Simulation summary

Within SevenNet-l3i5 (machine-learned potential), ordered Mg0.5Zn0.5Te (P-31m) is found to have a cell volume per atom of 25.6 Å³ per atom.

Ti4TaW5N10(11-3) surface (Cm) was studied in DFT-r2SCAN, where its γ_surf equals 2.78 J m⁻².

Zr2Cu2GeSiP2 (P-4m2) was studied in r2SCAN+D3(BJ), where its cell volume per atom equals 15.2 Å³ per atom.

Within DFT-HSE06, NiAs-type AlP (P63/mmc) is found to have a calculated E_g of 0.00 eV. Experiment gives AlP (F-43m) a band gap of 2.52 eV (0 K, indirect).

Within DFT-r2SCAN, Ra2GdNbO6 (Fm-3m) is found to have a Curie point of 0.87 K, a mean-field estimate of the ordering temperature of 1.1 K, a Weiss constant θ of 1.1 K, an energy width of the spin-wave spectrum of 0.12 meV, a spin-wave stiffness of 0.47 meV Å² and an exchange stiffness of 0.01 pJ/m.

Within DFT-r2SCAN, YSF (P63/mmc) is found to have a V_zz(S) of 0.87 ×10²¹ V/m², an EFG asymmetry parameter η at the S site of 0.00, an unsigned quadrupole coupling constant (QCC) of S of 1.46 MHz and a highest ν_NQR(S) of 0.732 MHz.

Within DFT-r2SCAN, Cr5CoRh6 (Immm) is found to have a formation energy from the elements of -0.12 eV atom⁻¹.

Within r2SCAN+rVV10, amorphous As33Te67 (remark: a learned potential made the glass) is found to have a harmonic specific heat at 500 K of 0.224 kJ/(kg K) and a harmonic specific heat at 600 K of 0.224 kJ/(kg K).

Within DFT-HSE06, Bi3SbO7 (P-1) is found to have a calculated E_g of 3.53 eV. Experiment gives it a band gap of 2.71 eV (powder, UV-vis diffuse reflectance).

Within PBEsol+SOC, Sr2LiSi (Amm2) is found to have a density of states within about 0.2 eV of the Fermi energy of 0.745 states/eV per atom and a Fermi velocity averaged over the Fermi surface of 2.647 10⁵ m/s.

Within DFT-r2SCAN, ordered Cd0.5Zn0.5S (Cm) (at a temperature of 300 K) is found to have a frequency below which phonons contribute 50% of κ_L in 100 nm grains of 52 cm-1 and a frequency below which phonons contribute 90% of κ_L in 100 nm grains of 121 cm-1.

Within DFT-r2SCAN, a neutral Si vacancy defect (Vac_Si) in Gd2SiO5 (gadolinium orthosilicate) (P21/c) (Si-rich growth conditions) is found to have a defect formation energy without geometry optimisation of 15.33 eV and a change in total magnetic moment of 2 Bohr magnetons.

Within DFT-r2SCAN, CsCl-type YbIn (remark: without LO-TO splitting) is found to have a highest phonon wavenumber at q = 0 (without LO–TO splitting) of 111 cm-1.

Fe4RuSi5 (P4/mmm) was studied in DFT-r2SCAN, where its theoretical density equals 7.26 g/cm³ and its signed distance to the hull of all other phases (positive above) equals 43 meV per atom.

Within LAK, the (110) face of LiCl (lithium chloride) (F-43m) (t_film = 11.5 Å) is found to have a conduction band minimum below the vacuum level of 1.47 eV.

La2SiO4Se (Pbcm) was studied in DFT-r2SCAN, where its high-frequency dielectric constant ε_∞ equals 4.85, its ε_ionic equals 20.5, its refractive index (RI) equals 2.20, its birefringence equals 0.016, its sub-gap reflectivity R equals 0.141 and its α_el equals 17.4 Å³ per formula unit.

NbCoRhZn (F-43m) was studied in r2SCAN + spin-orbit coupling, where its m_L(Co) with spins along the c direction equals 0.050 Bohr magnetons and its cobalt orbital moment m_orb for S ∥ a equals 0.047 Bohr magnetons.

Within r2SCAN+U+rVV10 shifted to the HSE06 gap, TlMnCl3 (thallium manganese trichloride) (Pnma) is found to have a photon energy at which the direct absorption coefficient reaches 1 μm⁻¹ of 4.06 eV, a calculated absorption edge offset above E_g of 0.35 eV, a photon energy at which the direct absorption coefficient reaches 10 μm⁻¹ of 5.11 eV, an α_dir(589 nm) of 0.00 per μm and an ideal solar cell efficiency for a 0.5 μm thick absorber with direct absorption only of 0.0 %.

Within DFT-r2SCAN, Pt3In (I4/mmm) is found to have a bandgap calculated with spin–orbit coupling (SOC) of 0.00 eV. Measurements on Pt3In (Cu3Au type, Pm-3m) find a band gap of 0 eV (a metal, no gap).

Within r2SCAN+rVV10, amorphous Si52La35Al13 oxide (remark: a learned potential made the glass) is found to have a harmonic specific heat at 100 K of 0.204 kJ/(kg K), a harmonic specific heat at 150 K of 0.301 kJ/(kg K), a harmonic specific heat at 200 K of 0.378 kJ/(kg K), a harmonic specific heat at 250 K of 0.439 kJ/(kg K), a harmonic specific heat at 300 K of 0.489 kJ/(kg K) and a harmonic specific heat at 400 K of 0.560 kJ/(kg K).

MnPd7(110) surface (Cmmm) (outermost layer Pd, subsurface Pd, Pd, Pd and Mn) was studied in DFT-r2SCAN, where its work function equals 4.82 eV.

Within r2SCAN+U, Y2NiTiO6 (P21/c) is found to have a formation energy from the elements of -3.27 eV atom⁻¹.

Mg2Zn3Se4Te (R3m) was studied in PET-MAD-S 1.6 (machine-learned potential) (remark: without LO-TO splitting), where its highest phonon wavenumber at q = 0 (without LO–TO splitting) equals 332 cm-1.

K2CuBr5 (I4mm) was studied in r2SCAN+rVV10 shifted to the HSE06 gap, where its static refractive index n(0) equals 3.44, its high-frequency dielectric constant ε_∞ equals 11.8, its birefringence Δn at long wavelengths equals 1.815, its birefringence at a wavelength of 589 nm equals 0.909 and its photon energy at which the direct absorption coefficient reaches 1 μm⁻¹ equals 0.81 eV.

Within DFT-r2SCAN, Li3Tb2HoSe6 (C2/m) is found to have a CBM effective mass of 0.44 m0.

Within DFT-r2SCAN, CaNiAs2 (Cmcm) is found to have a stiffness coefficient c11 of 114 GPa, a stiffness coefficient c12 of 59.1 GPa, a stiffness coefficient c13 of 59.4 GPa, a stiffness coefficient c22 of 156 GPa, a stiffness coefficient c23 of 69.1 GPa and a stiffness coefficient c33 of 129 GPa.

Within r2SCAN with HSE06 band edges, a La-on-Nb antisite (La_Nb) in Ca2LaNbO6 (Pc) is found to have a (1−/2−) charge transition level above the VBM of 1.72 eV and a (1−/2−) charge transition level below the CBM of 3.38 eV.

AlB2 (P6/mmm) was studied in DFT-PBEsol (remark: without LO-TO splitting), where its highest phonon wavenumber at q = 0 (without LO–TO splitting) equals 986 cm-1. As measured, it has a highest zone-centre phonon of 980 cm⁻¹ (hexagonal AlB2-type, Raman scattering).

Within r2SCAN with HSE06 band edges, H at an interstitial site (H_i) in YMo2SbO9 (C2/c) is found to have a PL FWHM (300 K, hole capture, initial charge 0) of 0.65 eV.

LiCa2ScTe4 (P2/m) was studied in r2SCAN+rVV10, where its mean Li Bader volume equals 4.2 Å³, its mean Ca Bader volume equals 14.5 Å³, its mean Sc Bader volume equals 12.2 Å³ and its mean Te Bader volume equals 46.0 Å³.

cubic strontium titanate (110)/orthorhombic calcium orthostannate (101) was studied in r2SCAN+rVV10, where its work per unit area to separate the interface into two free surfaces equals 1.27 J m⁻², its shortest film–substrate distance equals 1.89 Å and its interface dipole barrier equals 1.24 eV.

Within r2SCAN+U, MgVO2 (R-3m) (at a temperature of 600 K) is found to have a κ_L,a of 12 W/(m K), a phonon thermal conductivity along b of 12 W/(m K) and a lattice thermal conductivity along the c axis of 14 W/(m K).